| Crystal | Symmetry | Case | Functional | Remark | Result | measured |
|---|---|---|---|---|---|---|
| Ba2TaO5 | P-1 | - | r²SCAN | - | calculated smallest direct gap 3.38 eV | - |
| samarium orthoantimonate | P-1 | - | r2SCANh | 4f levels left out | calculated smallest direct gap 4.26 eV | - |
| C4H6MnN6O3 | P21/c | - | HSE | - | calculated smallest direct gap 4.86 eV | - |
| CaZnCl4 | I41/a | - | r²SCAN | - | calculated smallest direct gap 5.16 eV | - |
| Ba2AlPaS6 | Fm-3m | - | HSE | - | calculated smallest direct gap 2.59 eV; calculated band gap including spin-orbit coupling 2.29 eV; calculated direct band gap with SOC 2.48 eV | - |
| zinc-blende ZnO | - | - | HSE | - | calculated smallest direct gap 2.40 eV | band gap = 3.27 eV (zinc blende) |
| BiRu2O6 | P-31m | - | r²SCAN | - | calculated smallest direct gap 0.28 eV | - |
| Ra2PO2N2H | Pnma | - | r2SCAN+rVV10 | - | calculated smallest direct gap 3.64 eV | - |
| potassium hexachlorotungstate(IV) | C2/m | - | HSE | - | calculated smallest direct gap 1.51 eV | - |
| IrGeP | Pmn21 | - | r²SCAN | - | calculated smallest direct gap 0.69 eV; calculated band gap including spin-orbit coupling 0.14 eV | - |
| K3Al2H9 | P63/mmc | - | HSE | - | calculated smallest direct gap 4.44 eV; calculated band gap including spin-orbit coupling 4.13 eV | - |
| AgBiP2Se6 | R-3 | on the r2SCAN+rVV10 structure | G0W0 from r2SCAN | - | calculated smallest direct gap 2.31 eV | smallest direct gap = 1.67 eV (at 20 K, by thermoreflectance, on a thin flake) |
| Be3BrCl5 | Pna21 | - | HSE06+D3 | - | calculated smallest direct gap 7.53 eV; calculated density 2.34 g/cc; E_compound − E_competing phases 13 meV per atom | - |
| Cs2Dy2HfS6 | C2/m | - | r2SCAN+rVV10 | 4f levels left out | calculated smallest direct gap 2.61 eV; calculated band gap including spin-orbit coupling 2.26 eV; calculated direct band gap with SOC 2.59 eV | - |
| K5Bi2F12 | C2/m | - | HSE | - | calculated smallest direct gap 0.20 eV | - |
| rhombohedral acetamide (C2H5NO) | - | - | r2SCAN+rVV10 | - | calculated smallest direct gap 5.33 eV | - |
| La4Ga6O15 | Ima2 | - | HSE | - | calculated smallest direct gap 4.73 eV; calculated band gap including spin-orbit coupling 4.73 eV | - |
| RbK2CeCl6 | P21/c | - | HSE | - | calculated smallest direct gap 4.87 eV | - |
| iron pyroborate | P-1 | - | HSE | - | calculated smallest direct gap 3.62 eV | band gap = 3.6 eV (absorption edge from diffuse reflectance) |
| ZnAl2Se2S2 | C2 | - | HSE | - | calculated smallest direct gap 3.59 eV; calculated band gap including spin-orbit coupling 3.49 eV | - |
| C8H9NO2 | P21/c | - | HSE | - | calculated smallest direct gap 3.89 eV; calculated band gap including spin-orbit coupling 3.83 eV | - |
| C2H8NNaO6P2 | P-1 | - | HSE | - | calculated smallest direct gap 7.26 eV; calculated band gap including spin-orbit coupling 7.23 eV | - |
| EuPd2(SO4)4 | C2/m | - | HSE | - | calculated smallest direct gap 0.32 eV | - |
| Hg3ZnCl8 | R-3m | - | HSE | - | calculated smallest direct gap 3.40 eV; calculated band gap including spin-orbit coupling 3.37 eV; calculated direct band gap with SOC 3.37 eV | - |
| LiBaAuS2 | P2/c | - | HSE | - | calculated smallest direct gap 3.10 eV; calculated band gap including spin-orbit coupling 2.50 eV; calculated direct band gap with SOC 2.98 eV | - |
| CaCuCrSe3 | P21/m | - | HSE | - | calculated smallest direct gap 1.12 eV | - |
| BaMg2N2 | I4/mmm | - | r²SCAN | - | calculated smallest direct gap 2.10 eV | - |
| C16H11MnN4O3 | P-1 | - | HSE | - | calculated smallest direct gap 3.50 eV; calculated band gap including spin-orbit coupling 3.45 eV | - |
| CeScO2Se | P4mm | - | HSE | - | calculated smallest direct gap 3.23 eV | - |
| Eu3Al2As4 | C2/c | - | HSE | - | calculated smallest direct gap 0.84 eV | - |
| Ag2CuFeO4 | P2/m | - | HSE | - | calculated smallest direct gap 1.39 eV | - |
| Na(O2)2 | P4/mbm | - | HSE | - | calculated smallest direct gap 1.45 eV | - |